rocksalt scandium(III) nitride (#225)
functional: r2SCAN
average volume per atom: 11 Å^3/atom
lab value: volume = 10.94 Å³/atom (diffraction)

cubic KSF
functional: r2SCAN
average volume per atom: 14 Å^3/atom
lab value: volume = 14.47 Å³/atom (diffraction)

ThNa2N2 (#164)
functional: r2SCAN
calculated E_gap: 2.3 eV